First-principles data

We ran SevenNet-0+D3(BJ) (machine-learned potential) on W2Mo2Se7Te (P3m1) (+2% biaxial strain in the (0001) plane) and found that its cell volume per atom is 21 Å3/atom. We ran r2SCAN meta-GGA on Co2Li7O7 (P-31m, No. 162) and found that its cell volume per atom is 9 Å3/atom. Experiment gives AgCl (Fm-3m) a volume of 21.33 Å³/atom (diffraction). We ran r2SCAN meta-GGA on AgCl (R3m, No. 160) and found that its cell volume per atom is 23 Å3/atom. As measured, SnMg2 (Fm-3m) has a volume of 25.80 Å³/atom (diffraction). We ran DFT (PBE) on antifluorite SnMg2 (Fm-3m, No. 225) and found that its cell volume per atom is 26 Å3/atom. We ran r2SCAN meta-GGA on Na3Si5B3O16 (P21, No. 4) and found that its cell volume per atom is 11 Å3/atom. In the lab, NbN (Fm-3m) shows a volume of 10.52 Å³/atom (diffraction). We ran r2SCAN meta-GGA on NbN (Fm-3m) and found that its cell volume per atom is 11 Å3/atom. We ran DFT (PBE) on Cu2MgGd2 (P4/mbm, No. 127) and found that its cell volume per atom is 22 Å3/atom. In experiments on Rh (Fm-3m) at ambient pressure, the volume is 13.75 Å³/atom (diffraction). When Rh (Fm-3m) (at 5 GPa) is calculated with PET-OMAD-S (machine-learned potential), the cell volume per atom is 13 Å3/atom. We ran r²SCAN+D4 on HAsOI2 (P-1) and found that its cell volume per atom is 28 Å3/atom. When Ca2CsBr5 (I4/mcm, No. 140) is calculated with r²SCAN+rVV10, the cell volume per atom is 31 Å3/atom. When Ta3Nb4V (Im-3m) is calculated with r2SCAN meta-GGA, the cell volume per atom is 18 Å3/atom. We ran r2SCAN meta-GGA on Zn3Ta (Pm-3m, No. 221) and found that its cell volume per atom is 15 Å3/atom. In experiments on NaK2BP2 (C2/m), the volume is 27.16 Å³/atom (diffraction). When NaK2BP2 (Immm, No. 71) is calculated with r²SCAN+rVV10, the cell volume per atom is 27 Å3/atom. We ran DFT (PBE) on PbGaB2O5F (Pmn21) and found that its cell volume per atom is 13 Å3/atom. When Ba6N2Po3 (R-3c, No. 167) is calculated with r²SCAN+rVV10, the cell volume per atom is 35 Å3/atom. Experimentally, AlSb (F-43m) has a volume of 28.86 Å³/atom (diffraction). When AlSb is calculated with r2SCAN meta-GGA, the cell volume per atom is 29 Å3/atom.